r2SCAN gives Li4Ba [No. 194] an average Bader volume of Li of 5.6 Å^3 and an average Bader volume of Ba of 44.5 Å^3. r2SCAN+D3(BJ) predicts that TiNAt [Pmmn] has a G_VRH of 31.75 GPa, an E_VRH of 78.15 GPa and a VRH Poisson's ratio of 0.231. r2SCAN+rVV10 gives ScUTe3 [No. 63] a ρλ along the worst axis of 378 ×10⁻¹⁶ Ω m² and a spin polarization P of the electric current of 18 %. r2SCAN+U predicts that Pb8MnSi6O21 [R-3c] has an E_hull of 0.0 meV atom⁻¹, a density ρ of 6.85 g/cm3 and a formation enthalpy with spin-orbit coupling of -2.265 eV/atom. In experiments on Pb8MnSi6O21 (R-3c), the density is 6.72 g/cm³ (barysilite). r2SCAN with HSE06 band edges predicts that F on O's site in Ca2Al2O5 [Fmmm] (site 8f at 0.25 0.25 0.25) (remark: further charges may be stable) has a photoluminescence linewidth at room temperature for recombination of a valence-band hole with the defect in charge state -1 of 0.79 eV. r2SCAN gives AgAu2Zn4 [R-3m] a DOS at the Fermi level (SOC included) of 0.27 per eV per atom. GW (G₀W₀@r2SCAN) gives Li5TaO5 [No. 12] a computed minimum direct energy gap of 6.60 eV, a quasiparticle renormalization factor Z at the VBM of 0.77, a Z_CBM of 0.81, a computed SOC-corrected band gap of 6.33 eV and a computed smallest direct gap including spin–orbit coupling (SOC) of 6.50 eV. r2SCAN+rVV10 gives Ag2Cu2Te3I2 [No. 164] a density ρ of 6.81 g/cm3, an energy relative to competing phases of 200 meV atom⁻¹, an energy of cohesion of 2.73 eV/atom and a total density of states (TDOS) at E_F of 0.38 per eV per atom. r2SCAN+rVV10 with HSE06 band edges predicts that substitutional Ni on the W site in W2MoSe6 [No. 187] has a zero-phonon transition energy for hole capture by the q = -1 defect of 0.80 eV, a d_FC (hole capture, initial charge state -1) of 0.06 eV, a photoluminescence peak energy for radiative recombination of a valence-band hole with the defect in charge state -1 of 0.73 eV and a photoluminescence linewidth at room temperature for recombination of a valence-band hole with the defect in charge state -1 of 0.13 eV. r2SCAN with HSE06 band edges gives interstitial H in Li2Mg2P3O9N [P213] (in the growth that favours it most) a formation energy ΔE_f with the Fermi level at the center of the bandgap of 1.69 eV. r2SCAN predicts that Sr2TeSeV4O16 [No. 12] (+1% uniaxial strain along [100]) (remark: doubtful) has a hole effective mass (harmonic mean over directions) of 2.689 mₑ. r2SCAN gives Ni2GaSe2S [Cc] (at 300 K) a phonon thermal conductivity (κ_ph) of 4.9 W/(m K), a κ_L (isotopically pure) of 5.0 W/(m K), a κ_ph with boundary scattering for 100 nm grains of 3.0 W/(m K), a lattice thermal diffusivity of 2.5 mm²/s, an isochoric heat capacity Cv of 1.95 MJ/(m³ K) and a heat-capacity-weighted anharmonic linewidth (% of frequency) of 1.4. r2SCAN predicts that Ca3SiN [No. 221] has a volume-normalised absorption cross-section of a small spherical particle in water over 400–700 nm of 8.0 μm²/μm³ and a volume-normalised absorption cross-section of a small spherical particle in water over 700–1350 nm of 19 μm²/μm³. r2SCAN gives TaCo2Cu [Fm-3m] an enthalpy of formation of -0.02 eV/atom. optB86b-vdW gives LiZr3Te6 [P-31m] a weighted surface energy of the Wulff shape of 0.47 J m-2, a percentage area of the main crystallographic form in the equilibrium habit of 33 %, a Wulff shape flatness of 1.84, a Wulff shape elongation of 1, a Wadell sphericity of the Wulff polyhedron of 0.86 and a nanoparticle formation energy (size 5 nm) of -0.832 eV/atom. r2SCAN+rVV10 with HSE06 band edges predicts that Sm on Pd's site in PdGeO4 [C2/m] has a N_unpaired (excluding 4f, q = +1) of 2, a N_unpaired (excluding 4f, q = 0) of 1 and a N_unpaired (excluding 4f, q = -1) of 0.00. r2SCAN gives CaSc2O4 [No. 59] an average volume per atom of 13.4 Å³/atom. Measurements on CaSc2O4 (Pnma) find a volume of 12.20 Å³/atom (diffraction). HISS predicts that the (100) surface of YbAg2Si2 [I4/mmm] (8.3 Å film) (remark: doubtful: it includes the strain energy of another functional's geometry) has an E_surf of 1.17 J m-2. r2SCAN+rVV10 predicts that SrLa3P4 [No. 13] has an average volume per atom of 28.0 Å³/atom. r2SCAN with HSE06 band edges gives interstitial Tm in Tm6UO12 [No. 148] (in the growth that favours it most) (remark: further charges may be stable) a formation energy at the VBM for charge state +3 of -4.31 eV and a formation energy at the VBM for charge state +2 of -2.21 eV. r2SCAN gives a (010) film of Ba4Ag2N (about 12 Å thick (on the ordered crystal's own axes), with Sr for the outermost Ba) a computed bandgap of 0.00 eV. r2SCAN+rVV10 predicts that LiGaSi2O6 [No. 15] has an enthalpy of formation of -2.76 eV/atom. HISS predicts that CuV2O6 [No. 2] has a maximum spin magnetic moment on a single atom of 0.785 μB. In experiments on it, the ordered moment is 0.72 μB (triclinic, for Cu, 0 K, powder neutron diffraction with NMR extrapolation). rSCAN predicts that C4H4Cl2 [P-1] has an electron band mass of 1.42 mₑ.